Simulation summary

With r²SCAN+SOC, we obtain for alpha-molybdenum monoboride (at 6 GPa) a cell volume per atom of 10 Å^3/atom. Measurements on MoB (I41/amd) at ambient pressure find a volume of 10.23 Å³/atom (diffraction).
With DFT-r2SCAN, we obtain for NaMgCd6 in P-6m2 a cell volume per atom of 22 Å^3/atom.
With DFT-r2SCAN, we obtain for ZrMo2B2 in P4/mbm a cell volume per atom of 12 Å^3/atom.
With vdW-DF-cx, we obtain for B1 zirconium nitride a cell volume per atom of 12 Å^3/atom. In the lab, it shows a volume of 11.99 Å³/atom (diffraction).
With DFT-r2SCAN, we obtain for CuKH3 in P6_3/mmc a cell volume per atom of 13 Å^3/atom.
With DFT-r2SCAN, we obtain for ordered V3W0.5Mo1.5 in P2_1/m a cell volume per atom of 14 Å^3/atom.
Calculations on ordered Mg0.4Zn0.6O in I-4m2 (at 3 GPa) with PET-OMAD-S+D3(BJ) (machine-learned potential) yield a cell volume per atom of 11 Å^3/atom.
With r²SCAN+rVV10, we obtain for BiSnY2 in Cmcm a cell volume per atom of 29 Å^3/atom.